First-principles data

formula, symmetry, case, functional, remark, volume [Å³ per atom], measured
CsPbO6I, P312, -, PBE0+SOC, -, 19.3, -
BiNi2Te3, No. 166, -, r2SCAN+rVV10, -, 23.9, -
AgAsCu2Se4, No. 111, -, AM05, -, 20.3, -
MoS2Se2V, No. 187, -, r2SCAN+rVV10, -, 19.1, -
ordered HgGeSe0.5S0.5, No. 25, 1/1 superlattice, r2SCAN, doubtful: it relaxed to a cell whose proportions differ from the given one's by over 8%, 26.4, -
ordered Zr0.2Ti0.8C, No. 12, -, r2SCAN, -, 10.8, -
AgNa2S6Tl3, No. 12, -, PET-MAD-S 1.6 (machine-learned potential), -, 21.7, -
GeNiSn, No. 62, -, r2SCAN, -, 17.7, -
BeTe4Zn3, No. 215, -, BEEF-vdW, -, 28.2, -
CaY2O2, I4/mmm, -, r2SCAN+rVV10, -, 26.1, -
Ca2O8W3, No. 8, -, r2SCAN+U, -, 12.6, -
La2O5Sc2, No. 62, -, r2SCAN, -, 14.7, -
CuGdHg7S8Se8Zn7, No. 8, -, r2SCANh, -, 24.4, -
AsSbSe3, No. 62, -, r2SCAN+rVV10, -, 25.8, -
Cu3HfZr, No. 63, -, r2SCAN, -, 15.9, -
IrO6SrTe, No. 149, -, r2SCAN, -, 14.3, -
Au2CaCuIn3Y2, No. 38, -, r2SCAN, -, 22.3, -
VSe3, Cmcm, at 1 GPa, r2SCAN+D3(BJ), -, 19.0, -
black orthorhombic caesium lead triiodide, -, uniaxial [100] strain of -1.6%, CHGNet 0.3.0+D3(BJ) (machine-learned potential), -, 44.1, "unstrained CsPbI3 (Pnma): volume = 44.51 Å³/atom (295 K, diffraction)"
scheelite lutetium orthoniobate, No. 88, ε_biax = +0.5% in the (001) plane, PET-MAD-S 1.6 (machine-learned potential), -, 11.9, -
Pb2SeS, P4/mmm, 1 + 1 superlattice, PET-MAD-S 1.6 (machine-learned potential), -, 28.2, -
GaGeNaSe4, No. 82, -, PBEsol, -, 27.3, -
Sc4YZn5, No. 123, -, r2SCAN, -, 19.3, -
Ba2GdRuO6, Fm-3m, -, r2SCAN, -, 14.9, -
Ag7Br48Cs16Nd8V, No. 139, -, HSEsol, -, 36.0, -
MgSnTb, No. 139, -, r2SCAN, -, 25.6, -
MgS4Y2, No. 119, -, r2SCAN+rVV10, -, 22.2, -
Ni2Si (dinickel silicide), No. 63, -, r2SCAN, -, 10.6, Ni2Si (P63/mmc): volume = 10.22 Å³/atom (diffraction)
CoGa3La3Si2, No. 189, -, r2SCAN, -, 21.6, -
K2WO4 (potassium orthotungstate), No. 12, -, r2SCAN, -, 18.3, volume = 18.36 Å³/atom (diffraction)
BaO18V13, No. 148, -, HSE06, -, 10.6, volume = 10.09 Å³/atom (diffraction)
Ta2IrAl3, P63/mmc, -, PET-MAD-S 1.6 (machine-learned potential), -, 15.3, -